With rev-vdW-DF2, we obtain for TaSeS in No. 166 (2 + 2 superlattice) a calculated band gap of 0.00 eV. Measurements on TaSeS (phase not stated) find a band gap of 0 eV (a metal, no gap).

Calculations on In2TiO3 in No. 62 with HSE06 yield a calculated band gap of 1.70 eV.

Calculations on TiAlGe in No. 189 (on the lattice of ScAlGe) with rSCAN yield a calculated band gap of 0.00 eV.

With r²SCAN+D3(BJ), we obtain for beta-tellurium dioxide a calculated band gap of 2.56 eV. When it is measured, the optical gap is 3.7 eV (optical absorption).

With HSE06, we obtain for V3InN in No. 63 a calculated band gap of 0.00 eV.

Calculations on pyrophanite (manganese(II) titanate) with HSE06 yield a calculated band gap of 3.70 eV.

With rMS-RPBEl, we obtain for YMn2SnSi in I4mm (remark: not the ground state) a calculated band gap of 0.00 eV.

With HSE06, we obtain for C19H15ClN4O in Cc a calculated band gap of 3.58 eV.

Calculations on CdIn2GeN4 in No. 121 with HSE06 yield a calculated band gap of 1.15 eV.

With HSE06, we obtain for C14H18CdO12S2 in No. 2 a calculated band gap of 3.68 eV.

With HSE06, we obtain for PbSn4S5 in No. 166 a calculated band gap of 0.00 eV.

Calculations on Rb6SnCl8 in No. 148 with HSE06 yield a calculated band gap of 4.72 eV.

With r2SCAN, we obtain for Sc2Mn5 in I4/mmm a calculated band gap of 0.00 eV.

With LDA, we obtain for PbMg4SeTe4 in I4/mmm (at 2 GPa) a calculated band gap of 0.36 eV.

Calculations on VAg4 in No. 12 with HSE06 yield a calculated band gap of 0.00 eV.

Calculations on Zr2Ru3NiSi2Ge in No. 38 with HSEsol yield a calculated band gap of 0.00 eV.

Calculations on InGa3Sb3As in No. 6 with HSE06 yield a calculated band gap of 0.58 eV.

Calculations on ScTa(PO4)2(SO4) in Cc with HSE06 yield a calculated band gap of 4.93 eV.

With HSE06, we obtain for K8As2Te in No. 71 a calculated band gap of 1.12 eV.

With HSE06, we obtain for La2C2As4ClF in No. 6 (at 2 GPa) (remark: doubtful: the cell's symmetry or starting geometry may have kept it from a lower structure) a calculated band gap of 0.00 eV.

With HSE06, we obtain for NaYP2O7 in P21 a calculated band gap of 7.28 eV.

With r²SCAN+rVV10, we obtain for Cu6Zn2N in No. 225 a calculated band gap of 0.00 eV.

Calculations on Pd4NiAuIn6 in No. 139 with HSE06 yield a calculated band gap of 0.00 eV.

Calculations on K2CdZn2O4 in No. 12 with HSE06 yield a calculated band gap of 2.58 eV.